DFT results

Sc2CrCo3 [P63/mmc] by r²SCAN → bulk modulus B0 111 GPa
tetragonal MoO6Sn2 [P42/mnm] by PET-OMat-S (machine-learned potential) → bulk modulus B0 186 GPa
tetragonal NiRu5Ti [P4/mmm] by GGA-PBEsol → bulk modulus B0 250 GPa
CoNbSn half-Heusler by r²SCAN → bulk modulus B0 169 GPa
orthorhombic AlErPd [Pnma] by r²SCAN → bulk modulus B0 109 GPa
CsCl-type RuV by r²SCAN → bulk modulus B0 250 GPa
tetragonal BiScZr2 [P4/mmm] by r²SCAN+rVV10 → bulk modulus B0 90 GPa
Cs2PtIClBr2 [Pm] by GGA-PBEsol → bulk modulus B0 9 GPa
orthorhombic Cu2O7Sr4 [Cmmm] by r²SCAN → bulk modulus B0 58 GPa
hexagonal B2Nb [P63/mmc] by GGA-PBEsol → bulk modulus B0 280 GPa
hexagonal As2Te3 [P63] by r²SCAN+D4 → bulk modulus B0 13 GPa; vs lab value: As2Te3 (C2/m): bulk modulus = 24 GPa (powder, high-pressure X-ray diffraction)
monoclinic CuFeSb4 [P2/m] by r²SCAN → bulk modulus B0 67 GPa
cubic BiNb3 [Pm-3n] by r²SCAN → bulk modulus B0 168 GPa
rhombohedral GaNi2O6Sb [R3] by r²SCAN+U → bulk modulus B0 203 GPa
cubic As3In4Sb [P-43m] by r²SCAN+rVV10 → bulk modulus B0 56 GPa
KSc4O2N3 [R-3m] by r²SCAN+rVV10 → bulk modulus B0 161 GPa
triclinic Cl4F2FrRu [P-1] by GGA-PBEsol (remark: not the ground state) → bulk modulus B0 7 GPa
tetragonal Al8Cu4Yb [I4/mmm] by r²SCAN → bulk modulus B0 111 GPa
rhombohedral Al2AsP [R3m] by GGA-PBEsol (remark: doubtful: it relaxed to a cell whose proportions differ from the given one's by over 8%) → bulk modulus B0 79 GPa
cubic B6Co21In2 [Fm-3m] by r²SCAN → bulk modulus B0 204 GPa
B4P3Bi [I-42m] by GGA-PBEsol → bulk modulus B0 144 GPa
monoclinic Br2Fr [C2/m] by PET-MAD-S 1.6 (machine-learned potential) → bulk modulus B0 15 GPa
Ti6IrPd [Pm-3] by r²SCAN → bulk modulus B0 159 GPa
orthorhombic NSeTi3 [Cmcm] by r²SCAN → bulk modulus B0 163 GPa
cubic NbRu2Tb [Fm-3m] by r²SCAN → bulk modulus B0 181 GPa
Sc2Ir [Fd-3m] by r²SCAN → bulk modulus B0 123 GPa
B-type AlO9P3 [P21/c] by r²SCAN → bulk modulus B0 62 GPa
orthorhombic CdMgS3Zn [Imm2] by GGA-PBEsol → bulk modulus B0 65 GPa
orthorhombic IrTa4Zn3 [Pmmm] by GGA-PBEsol → bulk modulus B0 199 GPa
tetragonal Ga9ScY2 [P4/mmm] by r²SCAN → bulk modulus B0 75 GPa
anti-ThCr2Si2-type BiLa2O2 by GGA-PBEsol → bulk modulus B0 65 GPa
rhombohedral Mg3N2 [R-3c] by r²SCAN → bulk modulus B0 122 GPa